Simulation summary

r2SCAN meta-GGA predicts that orthorhombic Fe₂Ni [No. 71] has a Fe 3d PDOS per atom integrated over occupied states of 6.7, a normalized first moment of the occupied Fe 3d projected density of states about E_F of -3.06 eV, a Ni 3d PDOS per atom integrated over occupied states of 8.8 and a normalized first moment of the occupied Ni 3d projected density of states about E_F of -2.65 eV. MACE-MPA-0 (machine-learned potential) predicts that zinc-blende Si₀.₅Ge₀.₅ has a volume of 22 Å^3/atom. As measured, YCuSi (P63/mmc) has a volume of 18.49 Å³/atom (diffraction). OFR2 predicts that YCuSi [P-6m2] (remark: doubtful: it relaxed to a cell whose proportions differ from the given one's by over 8%) has a volume of 18 Å^3/atom. r2SCAN meta-GGA gives monoclinic CsLi₂(OH)₃ [No. 11] (remark: without LO-TO splitting) a highest optical phonon frequency at Γ of 3821 1/cm. r2SCAN meta-GGA gives tetragonal SrCo₂Sb₂ [No. 139] an unsigned on-site spin magnetic moment (Co, w/ SOC) of 1.05 μB and a total spin moment (SOC included) of 1.97 μB per formula unit. r2SCAN meta-GGA gives the 193Ir Mössbauer parameters of tetragonal RhIrPt₂ [No. 129] an Ir Mössbauer shift δ (w.r.t. Ir metal) of 0.09 mm/s. r2SCAN meta-GGA predicts that Sc6Al2N [Fm-3m] has a formation enthalpy of -0.7 eV/atom. r²SCAN+rVV10 gives monoclinic Ta₂VSe₆ [No. 12] an unscreened plasma frequency of 0.73 eV, a root-mean-square Fermi velocity of 1.47 ×10⁵ m/s, a ρλ of 177 ×10⁻¹⁶ Ω m², an ω_p,min of 0.32 eV, a largest principal plasma frequency of 1.08 eV and a best-axis ρλ of 86.1 ×10⁻¹⁶ Ω m². r²SCAN+rVV10 predicts that AuZn (111) with a SiTe₂ (101̄0) overlayer has an ideal work of separation of 1.08 J/m², a shortest film–substrate distance of 2.40 Å and a contact potential across the interface of -0.06 eV. r²SCAN+D3(BJ)-ATM gives tetragonal ordered In₀.₈Al₀.₂As [No. 119] (at the lattice parameters of In₄AlP₅) a calculated band gap of 1.1 eV. r²SCAN+rVV10 predicts that Rb2Mg3Cl8 [C2/m] has a principal component of the electric field gradient at the rubidium site of -5.64 ×10²¹ V/m², an asymmetry parameter of the electric field gradient at Rb of 0.26, a modulus of the rubidium nuclear quadrupole coupling e²Qq/h of 18.2 MHz and a highest Rb NQR frequency of 9.20 MHz. r2SCAN meta-GGA gives Ag3Au [Pmmm] an unscreened plasma frequency of 8.36 eV, a root-mean-square Fermi velocity of 13.3 ×10⁵ m/s, a ρλ of 9.70 ×10⁻¹⁶ Ω m², an ω_p,min of 8.08 eV, a largest principal plasma frequency of 8.84 eV and a best-axis ρλ of 8.43 ×10⁻¹⁶ Ω m². EAM (force field) gives cubic Ta₃Cu [No. 223] a lowest ω_opt(Γ) (< 0 if imaginary) of 45.70 1/cm. Experiment gives ZrAg (P4/nmm) a = 3.468, c = 6.603 Å (diffraction). OFR2 predicts that B11 ZrAg [P4/nmm] has an a-axis length of 3.458 Å and a lattice parameter c of 6.569 Å. r2SCAN meta-GGA gives MgZr2Cu2 [P4/mbm] a net magnetization of 0.0 μB/atom. r2SCAN meta-GGA predicts that tetragonal Mn₂Fe₄Ga₂H [No. 123] has a formation enthalpy of -0.1 eV/atom.